Q: What does r²SCAN give for Na5 Sn6 (P1)?
A: The mass density is 4.03 g/cm3, the formation energy with respect to competing phases is 81 meV atom⁻¹, the atomization energy per atom is 2.43 eV per atom and the electronic density of states at the Fermi level N(EF) is 0.40 per eV per atom.

Task: estimate the r2SCAN+rVV10 result for CsAsCl6 (P1).
Answer: ω_max(Γ) without LO-TO splitting 378 1/cm, scattering efficiency S of the strongest band at Raman shifts from 120 to 400 cm⁻¹ 642.3 10⁻⁹ per cm and steradian, total Raman dS/dΩ (non-LO modes, 120–400 cm⁻¹) 2082.3 10⁻⁹ per cm and steradian and Raman area ratio A_peak/A_total (strongest peak within 120–400 cm⁻¹ over full spectrum) 16 %

Task: estimate the DFT-LDA result for Co4 Sc1 Si4 Zr1 (Cmmm).
Answer: E_form -0.91 eV per atom

Task: estimate the DFT-LDA result for a 2D form of Bi1 Sb1 Se3 (R3m) (1-layer slab).
Answer: cleavage energy 0.29 J m-2

Q: What does AM05 give for fluorite CdF₂ (Fm-3m) ((001) biaxial strain, ε = -1.6%)?
A: The atomic volume is 13.0 Å^3/atom.
In the lab, unstrained CdF2 (Fm-3m) shows a volume of 13.03 Å³/atom (diffraction).

Task: estimate the GGA-PBE result for the (11-20) facet of Al1 Ge1 Sr1 (P-6m2) (film thickness 6.5 Å).
Answer: vacuum work function 3.55 eV

Task: estimate the r²SCAN result for Be1 Pt1 Si1 (F-43m).
Answer: mass density 8.99 g/cm3, atomization energy per atom 5.23 eV per atom and electronic density of states at the Fermi level N(EF) 0.37 per eV per atom

Q: What does r2SCAN+rVV10 give for S2 Sn1 Zn1 (P3m1)?
A: The mass density is 4.52 g/cm3, the formation energy with respect to competing phases is 115 meV atom⁻¹ and the atomization energy per atom is 3.46 eV per atom.